Calculated properties

At the r2SCAN level, Ga3IrTi6 (space group P2_1/m) shows a states at the Fermi level per eV per atom of its element (Ti 3d) of 0.72, a states at the Fermi level per eV per atom of its element (Ir 5d) of 0.25, a states at the Fermi level per eV per atom of its element (Ga 4s) of 0.014 and a states at the Fermi level per eV per atom of its element (Ga 4p) of 0.13.
According to r²SCAN with HSE06 band edges, a Ba self-interstitial (Ba_i) in BaPF7 (space group P-1) (optimal growth conditions for forming the defect) (remark: further charges may be stable) has a formation energy with Fermi level at valence band top (charge +2) of -4.58 eV and a formation energy with Fermi level at valence band top (charge 0) of 4.20 eV.
According to PET-OMat-S (machine-learned potential), the neutral Fe vacancy (VFe) (site 2 of 4) in PdFe15 (space group Pm-3m) (Fe-rich case, periodic cell with 32 atoms) has a formation energy of 2.06 eV.
At the r²SCAN+rVV10 level, orthorhombic CrBiO3 shows a largest atomic moment of 2.36 μB, a magnetisation of 0.00 T and a lead of parallel spins over the best other order of -42 meV per magnetic atom. Measurements on CrBiO3 (C2/c) find a saturation moment per atom of 0.01 μB (in a saturating field, approximate weak net moment of antiferromagnet, below 120 K). Measurements on CrBiO3 (C2/c) find an ordered moment of 2.55 μB (for Cr, by neutron diffraction).